At the r²SCAN+rVV10 level, cesium tetraphenylborate (C24H20BCs) (I4̄2m) shows a molar heat capacity at constant volume at 50 K of 92 J/(mol K), a molar heat capacity at constant volume at 100 K of 161 J/(mol K), a molar heat capacity at constant volume at 200 K of 267 J/(mol K), a molar heat capacity at constant volume at 298 K of 386 J/(mol K), a molar heat capacity at constant volume at 600 K of 690 J/(mol K) and a molar heat capacity at constant volume at 1000 K of 883 J/(mol K).
At the r2SCAN level, MgTiN₂ (Pnma) shows a molar heat capacity at constant volume at 50 K of 4.0 J/(mol K), a molar heat capacity at constant volume at 100 K of 18.4 J/(mol K), a molar heat capacity at constant volume at 200 K of 50.4 J/(mol K), a molar heat capacity at constant volume at 298 K of 70.0 J/(mol K), a molar heat capacity at constant volume at 600 K of 90.4 J/(mol K) and a molar heat capacity at constant volume at 1000 K of 96.4 J/(mol K).
According to r2SCAN, RbNb₂PS₁₀ (Pc) has a molar heat capacity at constant volume at 50 K of 81 J/(mol K), a molar heat capacity at constant volume at 100 K of 162 J/(mol K), a molar heat capacity at constant volume at 200 K of 259 J/(mol K), a molar heat capacity at constant volume at 298 K of 300 J/(mol K), a molar heat capacity at constant volume at 600 K of 335 J/(mol K) and a molar heat capacity at constant volume at 1000 K of 344 J/(mol K).
According to r2SCAN, arsenic pentoxide (As2O5) (P2₁2₁2₁) has a molar heat capacity at constant volume at 50 K of 12.6 J/(mol K), a molar heat capacity at constant volume at 100 K of 39.9 J/(mol K), a molar heat capacity at constant volume at 200 K of 88.2 J/(mol K), a molar heat capacity at constant volume at 298 K of 118.3 J/(mol K), a molar heat capacity at constant volume at 600 K of 155.4 J/(mol K) and a molar heat capacity at constant volume at 1000 K of 166.6 J/(mol K). In the lab, it shows a heat capacity of 116.5 J/(mol K) (298.15 K, evaluated table of thermochemical data).
At the r2SCAN level, TlV₃O₈ (P2₁/m) shows a molar heat capacity at constant volume at 50 K of 48 J/(mol K), a molar heat capacity at constant volume at 100 K of 100 J/(mol K), a molar heat capacity at constant volume at 200 K of 176 J/(mol K), a molar heat capacity at constant volume at 298 K of 220 J/(mol K), a molar heat capacity at constant volume at 600 K of 271 J/(mol K) and a molar heat capacity at constant volume at 1000 K of 288 J/(mol K).
According to r2SCAN, zirconium thallium carbide (Zr2TlC) (P6₃/mmc) has a molar heat capacity at constant volume at 50 K of 25.6 J/(mol K), a molar heat capacity at constant volume at 100 K of 51.2 J/(mol K), a molar heat capacity at constant volume at 200 K of 75.2 J/(mol K), a molar heat capacity at constant volume at 298 K of 85.6 J/(mol K), a molar heat capacity at constant volume at 600 K of 95.6 J/(mol K) and a molar heat capacity at constant volume at 1000 K of 98.0 J/(mol K).
At the r2SCAN level, Li₅TaO₅ (C2/c) shows a molar heat capacity at constant volume at 50 K of 19 J/(mol K), a molar heat capacity at constant volume at 100 K of 63 J/(mol K), a molar heat capacity at constant volume at 200 K of 151 J/(mol K), a molar heat capacity at constant volume at 298 K of 201 J/(mol K), a molar heat capacity at constant volume at 600 K of 252 J/(mol K) and a molar heat capacity at constant volume at 1000 K of 265 J/(mol K).
At the r²SCAN+rVV10 level, CsMgCl3 (P63/mmc) shows a molar heat capacity at constant volume at 50 K of 45.5 J/(mol K), a molar heat capacity at constant volume at 100 K of 82.5 J/(mol K), a molar heat capacity at constant volume at 200 K of 109.5 J/(mol K), a molar heat capacity at constant volume at 298 K of 117.5 J/(mol K), a molar heat capacity at constant volume at 600 K of 123.0 J/(mol K) and a molar heat capacity at constant volume at 1000 K of 124.0 J/(mol K).